Calculated properties

[r²SCAN] triclinic Ge4S7O [#1]: formation energy = -0.50 eV/atom
[r²SCAN] monoclinic Sc6As5S [#12]: formation energy = -1.71 eV/atom
[GGA-PBEsol] tetragonal U3Si2C2 [#139]: formation energy = -0.23 eV/atom
[r²SCAN] rhombohedral Co3Y [#166]: formation energy = -0.08 eV/atom
[r²SCAN] cubic AlW3 [#223]: formation energy = -0.08 eV/atom
[r2SCAN+rVV10] Rb2PbCl2F4 [I4/mmm]: formation energy = -2.30 eV/atom
[r²SCAN] orthorhombic Cu3PbS2Se2 [#42]: formation energy = -0.32 eV/atom
[r²SCAN] SrSi2 [P-3m1]: formation energy = -0.42 eV/atom; vs expt.: SrSi2 (I41/amd): formation enthalpy -120.9 kJ/mol (298 K, Knudsen effusion mass spectrometry and weight loss)
[r²SCAN] orthorhombic Rb2FrAs [#63]: formation energy = -0.36 eV/atom
[r²SCAN] TiAu5 [Cmmm]: formation energy = -0.18 eV/atom
[r2SCAN+U] trigonal Fe2CeBa3O8 [#164]: formation energy = -2.70 eV/atom
[r²SCAN] monoclinic SnGa3LaS7 [#14]: formation energy = -1.13 eV/atom
[vdW-DF3-opt2] trigonal Nb2Ti2C3Cl2 [#164]: formation energy = -1.15 eV/atom
[r2SCAN+rVV10] orthorhombic NbAuRb2S4 [#70]: formation energy = -1.12 eV/atom
[r²SCAN] trigonal Al4In2P3As3 [#156]: formation energy = -0.56 eV/atom
[r²SCAN] monoclinic CuYLa2O5 [#12]: formation energy = -3.05 eV/atom
[r2SCAN+rVV10] Rb3K2TlCl6 [C2/m]: formation energy = -2.10 eV/atom
[r²SCAN] tetragonal Au5Ag2Cu [#139]: formation energy = -0.05 eV/atom
[SCAN] monoclinic AgCu3Ni [#8] (remark: doubtful: it includes the strain energy of another functional's geometry): formation energy = 0.13 eV/atom
[r2SCAN+rVV10] Eu(NO3)3 [P21/c]: formation energy = -0.96 eV/atom
[PET-OMAD-S (machine-learned potential)] orthorhombic GaBAsSb [#25]: formation energy = 0.16 eV/atom
[PET-OMat-S (machine-learned potential)] cubic InPdRuCa [#216]: formation energy = -0.18 eV/atom
[r2SCAN+rVV10] rhombohedral PbBa4Cl10 [#166]: formation energy = -2.69 eV/atom
[r²SCAN] orthorhombic Al3YO6 [#26]: formation energy = -3.30 eV/atom
[r²SCAN] Fe7Ge3 [C2/m]: formation energy = -0.01 eV/atom
[DFT-LDA] cubic GaSr3O [#221]: formation energy = -1.52 eV/atom
[r²SCAN] orthorhombic In5Mg6Sr3 [#71]: formation energy = -0.36 eV/atom
[optPBE-vdW] cubic GaAg3 [#221]: formation energy = 0.02 eV/atom
[r²SCAN] K2NaGdF6 [Fm-3m]: formation energy = -3.49 eV/atom
[vdW-DF3-opt2] orthorhombic KInTe2O6 [#62]: formation energy = -1.48 eV/atom
[RPA@r2SCAN] rhombohedral HfTeH2 [#160]: formation energy = -0.54 eV/atom
[r²SCAN] rhombohedral Os5Mo2Th3 [#166]: formation energy = -0.17 eV/atom